Calculated properties

Crystal	Symmetry	System	Functional	Remark	Result	measured
tetragonal ScMgHfFe	P4mm	-	DFT-r2SCAN	-	field gradient Vzz (Fe) 1.67 ×10²¹ V/m²; field gradient's asymmetry (Fe) 0.00	-
tetragonal ordered Cd0.5Zn0.5Te	P-4m2	electrons as charge carriers	HSE06 + spin-orbit coupling	-	highest power factor over relaxation time (300 K) 1.3 ×10¹⁰ W/(m K² s); highest power factor over relaxation time (600 K) 3.5 ×10¹⁰ W/(m K² s); highest power factor over relaxation time (900 K) 8.7 ×10¹⁰ W/(m K² s)	-
Cu2NiMn3O8	R-3m	-	r²SCAN+U	may be too low, without LO-TO splitting	highest phonon frequency 624 cm-1	-
orthorhombic Zn5Al	Cmmm	-	DFT-r2SCAN	-	mean Bader charge (Zn) -0.15 e; mean Bader charge (Al) 0.74 e	-
Zr3C2Bi	P63/mmc	-	DFT-r2SCAN	-	states at Fermi level with spin-orbit coupling 0.33 per eV per atom	-
monoclinic TlMnSbTe3	P21/m	-	DFT-r2SCAN	-	Curie Weiss temperature -769 K; slowest magnon speed 2.8 km/s	-
N	R-3c	-	r²SCAN+rVV10	-	volume 20.2 Å³ per atom	-
rhombohedral Na2TaBiO6	R3	+1.6% biaxial strain in the (10-10) plane	DFT-PBEsol	-	volume 12.7 Å³ per atom	-
Mg2ZnAs2	P3m1	-	DFT-HSE06	-	calculated band gap 1.14 eV	-
tetragonal Fe5Si3	I4/mcm	-	DFT-PBEsol	-	bulk modulus 206 GPa	Fe5Si3 (P63/mcm): bulk modulus = 172 GPa (Synchrotron XRD to 96 GPa)
AlTi2O5	Cmcm	-	r²SCAN+U	-	electron density of states mass 2.1 m_e; effective density of conduction states at 300 K 7.4e+19 per cm³; distance to the next conduction band of its spin 0.00 eV; distance to the conduction bottom of the other spin 0.34 eV; hole mass 1.6 m_e; hole density of states mass 2.1 m_e	-
CaMgIn4S8	R3m	-	HSE06 + spin-orbit coupling	-	undoped conductivity over relaxation time (900 K) 0.00085 ×10¹⁸ per Ω m s	-
hexagonal NaRh6Si4	P-6m2	-	DFT-r2SCAN	-	mean interband ε2 from 800 to 2500 nm 32	-
cubic ScNi4Co	F-43m	-	DFT-r2SCAN	-	net magnetic moment 0.55 μB per atom	-
Sr8RhPt2	C2/m	-	DFT-r2SCAN	-	states at Fermi level with spin-orbit coupling 0.48 per eV per atom	-
orthorhombic HfIrPtNi	Pmmm	-	DFT (LDA)	-	volume 14.3 Å³ per atom	-
tetragonal InGa2PSb2	I-4m2	-	DFT-r2SCAN	-	lowest optical phonon at the zone centre (negative if imaginary) 44.08 cm⁻¹; mean lattice thermal conductivity at 300 K 9.955 W/(m K); lattice thermal conductivity across the c axis at 300 K 11.08 W/(m K); mean lattice thermal conductivity at 300 K with a single isotope of each element 10.06 W/(m K)	-
trigonal Ba21OSe6S8F12	P-31m	-	DFT-r2SCAN	-	calculated band gap 2.56 eV	-
BaSi7N10	Pc	-	r²SCAN shifted to the HSE06 gap	-	refractive index at 589 nm (nearly perpendicular to the ab plane) 2.00; refractive index at 589 nm (along b) 2.00; refractive index at 589 nm (at 8° from a) 2.01	-
monoclinic ordered CuGaTe0.5Se1.5	C2	(110) facet, Te termination above Ga, from the bulk band edges	DFT-r2SCAN	-	surface ionization energy 4.86 eV	-
BiRhBr6	C2	sheet, 1 layer	TM	doubtful	hole mass (harmonic mean over directions) 4.935 m_e	-
trigonal SrBi2O6	P-31m	at 3 GPa	DFT-PBEsol	-	volume 15.3 Å³ per atom	SrBi2O6 (P-31m) at ambient pressure: volume = 15.77 Å³/atom (diffraction)
rhombohedral ordered Ga0.5Al1.5O3	R-3	(0001) facet	DFT-r2SCAN	from the mean of two faces 0.6 eV apart	surface semilocal ionisation energy 6.84 eV; surface semilocal electron affinity 1.01 eV	-
triclinic PdC10N2H8Br2Cl2	P-1	-	r²SCAN+rVV10	-	electrons per atom (filled shells, N 2p) 3.5; band centre from the valence band top (filled shells, N 2p) -5.48 eV; electrons per atom (filled shells, H 1s) 0.7; band centre from the valence band top (filled shells, H 1s) -6.22 eV; electrons per atom (filled shells, Pd 4d) 8.7; band centre from the valence band top (filled shells, Pd 4d) -1.53 eV	-
tetragonal ordered Sr0.5Ca0.5SnP	P4mm	-	r²SCAN+rVV10	-	states at the Fermi level per eV per atom of its element (Sr 4d) 0.099; states at the Fermi level per eV per atom of its element (Ca 3d) 0.080; states at the Fermi level per eV per atom of its element (Sn 5s) 0.043; states at the Fermi level per eV per atom of its element (Sn 5p) 0.33; states at the Fermi level per eV per atom of its element (P 3p) 0.27	-
LiNi(SO4)F	P-1	-	r²SCAN+U	-	elastic constant (C11) 151 GPa; elastic constant (C12) 54.0 GPa; elastic constant (C13) 41.7 GPa; elastic constant (C22) 136 GPa; elastic constant (C23) 50.3 GPa; elastic constant (C33) 105 GPa	-
trigonal Ba2Bi2Se5	P-3m1	-	r²SCAN+rVV10	-	hydrostatic bulk modulus 36.2 GPa	-
cubic SrVO3	-	-	r²SCAN, from the optical spectrum	-	plasma energy of the free electrons 3.26 eV	SrVO3 (Pm-3m): plasma energy = 2.42 eV (film, Drude fit to infrared ellipsometry)
tetragonal VCrFe4Pt18	I4/mmm	-	DFT-PBEsol	not the ground state	net magnetic moment 0.89 μB per atom	-
amorphous 37.9Nb2O5·62.1HfO2	-	-	r²SCAN+rVV10	a learned potential made the glass	harmonic heat capacity (100 K) 0.151 J/(g K); harmonic heat capacity (150 K) 0.226 J/(g K); harmonic heat capacity (200 K) 0.285 J/(g K); harmonic heat capacity (250 K) 0.329 J/(g K); harmonic heat capacity (300 K) 0.362 J/(g K); harmonic heat capacity (400 K) 0.405 J/(g K)	-
hexagonal dihafnium sulfide (Hf2S)	P63/mmc	-	DFT-r2SCAN	-	bulk modulus 140 GPa	-
Sr0.25Ba0.75Gd2O4	Pnma	randomly substituted solid solution	DFT-r2SCAN	-	formation energy -3.48 eV per atom	-